First-principles data

GaAlO3 (gallium aluminum oxide) (space group R32, No. 155)
functional: DFT-r2SCAN
clamped-ion dielectric permittivity ε(∞): 3.50
ε_0 − ε_∞: 8.63
refraction index: 1.87
birefringence Δn: 0.023
reflectivity below the band gap: 0.092
electronic polarizability α_e: 4.92 Å³ per formula unit

tetragonal scheelite bismuth orthovanadate
functional: DFT-r2SCAN
clamped-ion dielectric permittivity ε(∞): 6.46

Bi2Mg6AsN (space group Fm-3m, No. 225)
functional: DFT-r2SCAN
remark: has imaginary modes
clamped-ion dielectric permittivity ε(∞): 15.6
refraction index: 3.95
birefringence Δn: 0.000
reflectivity below the band gap: 0.355
electronic polarizability α_e: 40.7 Å³ per formula unit
highest LO frequency of the IR-active modes: 526 1/cm

SrTiSi2O7 (space group Cmcm)
functional: DFT-r2SCAN
clamped-ion dielectric permittivity ε(∞): 3.08
ε_0 − ε_∞: 6.51
refraction index: 1.76
birefringence Δn: 0.038
reflectivity below the band gap: 0.075
electronic polarizability α_e: 13.4 Å³ per formula unit

AgH3C5O3S (space group P-1, No. 2)
functional: DFT-r2SCAN
clamped-ion dielectric permittivity ε(∞): 3.37
ε_0 − ε_∞: 1.74
refraction index: 1.83
birefringence Δn: 0.325
reflectivity below the band gap: 0.087
electronic polarizability α_e: 15.1 Å³ per formula unit

rock salt muriate of potash (space group Fm-3m, No. 225)
functional: r2SCAN and r2SCAN+rVV10
clamped-ion dielectric permittivity ε(∞): 2.28
ε_0 − ε_∞: 2.22
refraction index: 1.51
birefringence Δn: 0.000
reflectivity below the band gap: 0.041
electronic polarizability α_e: 4.32 Å³ per formula unit
experiment: electronic permittivity 2.2 (298 K), refractive index 1.4904 (at 589 nm, 293 K, relative to air)

CaZn2Si2O7·H2O (space group Aea2, No. 41)
functional: DFT-r2SCAN
clamped-ion dielectric permittivity ε(∞): 2.83
ε_0 − ε_∞: 4.65
refraction index: 1.68
birefringence Δn: 0.008
reflectivity below the band gap: 0.065
electronic polarizability α_e: 15.2 Å³ per formula unit
experiment: CaZn2Si2O7(H2O) (junitoite): refractive index 1.664 (at 589 nm)

3R-silver indium oxide
functional: DFT-r2SCAN
clamped-ion dielectric permittivity ε(∞): 5.08
ε_0 − ε_∞: 3.39
refraction index: 2.25
birefringence Δn: 0.073
reflectivity below the band gap: 0.149
electronic polarizability α_e: 8.12 Å³ per formula unit

Zn2InTaN4 (zinc indium tantalum nitride) (space group Pmn2_1, No. 31)
functional: DFT-HSE06
clamped-ion dielectric permittivity ε(∞): 5.74
refraction index: 2.40
birefringence Δn: 0.094
reflectivity below the band gap: 0.169
electronic polarizability α_e: 15.5 Å³ per formula unit

YBiCr2O8 (yttrium bismuth chromium oxide) (space group F222, No. 22)
functional: DFT-HSE06
clamped-ion dielectric permittivity ε(∞): 4.95
refraction index: 2.23
birefringence Δn: 0.396
reflectivity below the band gap: 0.144
electronic polarizability α_e: 22.2 Å³ per formula unit

AgZn3InS5 (silver zinc indium sulfide) (space group P1, No. 1)
functional: DFT-HSE06
clamped-ion dielectric permittivity ε(∞): 5.40
refraction index: 2.32
birefringence Δn: 0.021
reflectivity below the band gap: 0.159
electronic polarizability α_e: 30.4 Å³ per formula unit
experiment: AgZn3InS5 (phase not stated): refractive index 2.34 (at 1064 nm, along c, 298 K)

TiYSbO6 (space group P312, No. 149)
functional: DFT-HSE06
clamped-ion dielectric permittivity ε(∞): 4.01
refraction index: 2.00
birefringence Δn: 0.192
reflectivity below the band gap: 0.112
electronic polarizability α_e: 13.5 Å³ per formula unit

argentojarosite (AgFe3S2O14H6)
functional: DFT-HSE06
clamped-ion dielectric permittivity ε(∞): 3.29
refraction index: 1.81
birefringence Δn: 0.074
reflectivity below the band gap: 0.084
electronic polarizability α_e: 26.7 Å³ per formula unit
experiment: refractive index 1.8895 (argentojarosite, at 589 nm)

Al2Te5 (aluminum telluride) (space group C2/m, No. 12)
functional: r2SCAN and r2SCAN+rVV10
clamped-ion dielectric permittivity ε(∞): 10.0
ε_0 − ε_∞: 14.1
refraction index: 3.17
birefringence Δn: 1.213
reflectivity below the band gap: 0.270
electronic polarizability α_e: 40.7 Å³ per formula unit

potassium trivanadate (space group P2_1/m, No. 11)
functional: DFT-r2SCAN
clamped-ion dielectric permittivity ε(∞): 4.22
ε_0 − ε_∞: 13.2
refraction index: 2.05
birefringence Δn: 0.457
reflectivity below the band gap: 0.119
electronic polarizability α_e: 19.8 Å³ per formula unit

rock salt sodium iodide
functional: DFT (LDA)
clamped-ion dielectric permittivity ε(∞): 3.63
experiment: electronic permittivity 2.93

YCu3Te3 (yttrium copper telluride) (space group R-3, No. 148)
functional: DFT-r2SCAN
clamped-ion dielectric permittivity ε(∞): 11.84
lowest optical phonon frequency ω_opt(Γ): 34 1/cm
top of the phonon spectrum at Γ with the LO–TO correction applied: 190 1/cm
average polar-mode frequency ⟨ω⟩: 93 1/cm

β-lithium metagallate
functional: DFT-HSE06
clamped-ion dielectric permittivity ε(∞): 2.98
refraction index: 1.73
birefringence Δn: 0.027
reflectivity below the band gap: 0.071
electronic polarizability α_e: 4.08 Å³ per formula unit
experiment: electronic permittivity 3.05 (along a), refractive index 1.7768 (single crystal, at 500 nm, middle principal value)

Al2HfO5 (space group Cmcm)
functional: DFT-r2SCAN
clamped-ion dielectric permittivity ε(∞): 3.34
refraction index: 1.83
birefringence Δn: 0.073
reflectivity below the band gap: 0.086
electronic polarizability α_e: 9.24 Å³ per formula unit
highest LO frequency of the IR-active modes: 932 1/cm

Ag2PtF6 (silver platinum fluoride) (space group R-3, No. 148)
functional: DFT-HSE06
clamped-ion dielectric permittivity ε(∞): 2.88
refraction index: 1.70
birefringence Δn: 0.101
reflectivity below the band gap: 0.067
electronic polarizability α_e: 11.2 Å³ per formula unit

Ba2BiRuO6 (barium bismuth ruthenium oxide) (space group Fm-3m, No. 225)
functional: DFT-HSE06
clamped-ion dielectric permittivity ε(∞): 6.92
refraction index: 2.63
birefringence Δn: 0.000
reflectivity below the band gap: 0.202
electronic polarizability α_e: 24.2 Å³ per formula unit

AgGeF5 (space group C2/c, No. 15)
functional: DFT-HSE06
clamped-ion dielectric permittivity ε(∞): 2.20
refraction index: 1.48
birefringence Δn: 0.011
reflectivity below the band gap: 0.038
electronic polarizability α_e: 6.77 Å³ per formula unit

CaTiN2 (calcium titanium nitride) (space group P4/nmm, No. 129)
functional: DFT-r2SCAN
clamped-ion dielectric permittivity ε(∞): 7.39
ε_0 − ε_∞: 21.0
refraction index: 2.72
birefringence Δn: 0.132
reflectivity below the band gap: 0.214
electronic polarizability α_e: 8.73 Å³ per formula unit

CuN2F2 (space group C2/m, No. 12)
functional: DFT-HSE06
clamped-ion dielectric permittivity ε(∞): 2.11
refraction index: 1.45
birefringence Δn: 0.080
reflectivity below the band gap: 0.034
electronic polarizability α_e: 4.43 Å³ per formula unit